Computed values

compound; symmetry; case; measured; method; remark; result
Sc5MgRu4; No. 123; -; -; r²SCAN; metallic, and in good metals electrons carry most of the heat; "ratio of bulk modulus to shear modulus 2.11; longitudinal acoustic velocity 5.19 km s⁻¹; transverse acoustic velocity 2.80 km s⁻¹; mean sound speed 3.12 km s⁻¹; characteristic Debye temperature Θ 356 K; theoretical minimum κL 0.88 W/m·K"
CoPt2; No. 189; -; -; HISS; doubtful: the run may have ended in a false, metastable or unconverged electronic or spin state; "DOS near EF (about ±0.2 eV) 0.322 states/eV per atom; DOS spin polarization near EF -44.40 %; largest atomic spin magnetic moment 2.490 μ_B"
NpWO6; No. 75; -; -; r2SCAN+U, with HSE06's ε∞; -; static εr 36.0
GdNiAl; No. 189; -; -; r²SCAN; -; "main component Vzz of the EFG tensor at Gd 8.03 ×10²¹ V/m²; (Vxx − Vyy)/Vzz at the Gd site 0.74; absolute value of eQV_zz/h at the gadolinium nucleus 247 MHz; highest-frequency Gd NQR line 134 MHz; main component Vzz of the EFG tensor at Al -1.00 ×10²¹ V/m²; (Vxx − Vyy)/Vzz at the Al site 0.52"
Ca2MoO4; No. 61; -; -; r2SCAN+U+rVV10; -; "shear modulus 58 GPa; E-modulus 153 GPa"
RhIrBi6; P-1; -; -; r2SCAN+rVV10; -; "bare intraband plasma frequency ħω_p 3.11 eV; minimum Drude plasma frequency over polarization directions 2.68 eV; first (lowest) plasmon energy 15.38 eV; plasmonic figure of merit −ε′/ε″ at 633 nm 0.05; solar absorptivity of the opaque material 38 %; VLT (10 nm film) 15 %"
KLu(C2O4)2·4H2O; No. 88; -; volume 11.01 Å³/atom (293 K, diffraction); r2SCAN+rVV10; -; volume 10.6 Å³ per atom
TiCuB; R3m; -; -; LAK; -; DOS near EF (about ±0.2 eV) 0.495 states/eV per atom
CuHg2NiO4; No. 13; (010)-oriented surface; -; r²SCAN; -; surface energy 0.47 J/m^2
Tl2Ce2USe6; C2/m; -; -; r2SCAN+rVV10; -; "E_hull 50 meV per atom; cohesive energy per atom 4.77 eV atom⁻¹; calculated density 6.44 g/cc; formation energy per atom including spin-orbit coupling -1.505 eV atom⁻¹"
Co3Ni; No. 123; -; -; PBEsol+DMFT; -; "largest screened d-shell local moment in the paramagnetic phase 0.805 μ_B; largest instantaneous d-shell magnetic moment 1.616 μ_B; effective mass enhancement 2.197"
CuHgInTe3; No. 8; -; -; HSE06+SOC; -; "σ/τ (undoped, best-conducting axis, 300 K) 0.0012 ×10¹⁸ per Ω m s; σ/τ (undoped, best-conducting axis, 600 K) 0.088 ×10¹⁸ per Ω m s; σ/τ (undoped, best-conducting axis, 900 K) 0.45 ×10¹⁸ per Ω m s; undoped electrical conductivity over relaxation time along the second principal axis at 300 K 0.0011 ×10¹⁸ per Ω m s; undoped electrical conductivity over relaxation time along the second principal axis at 600 K 0.082 ×10¹⁸ per Ω m s; undoped electrical conductivity over relaxation time along the second principal axis at 900 K 0.42 ×10¹⁸ per Ω m s"
BaSrHfSnO6; No. 216; conduction-band electrons; -; HSE06+SOC; -; "thermoelectric power at 600 K and a carrier density of 1e+18 cm⁻³ -450 μV/K; thermoelectric power at 600 K and a carrier density of 1e+19 cm⁻³ -256 μV/K; thermoelectric power at 600 K and a carrier density of 1e+20 cm⁻³ -95 μV/K"
BiAs7S12; No. 6; -; -; rVV10; -; directionally averaged hole effective mass (harmonic mean) 1.147 mₑ
CoSbF5; No. 15; -; -; r2SCAN+U; -; "∂Eg/∂p -21.5 meV/GPa; calculated volumetric deformation potential of the energy gap 0.68 eV; calculated volume deformation potential of the minimum direct band gap 0.32 eV; slope of ln(magnetic moment) vs. ln(volume) -0.01; bulk modulus 31.6 GPa"
Sc3NpS6; No. 11; -; -; r²SCAN; -; magnetic polarization J 0.23 T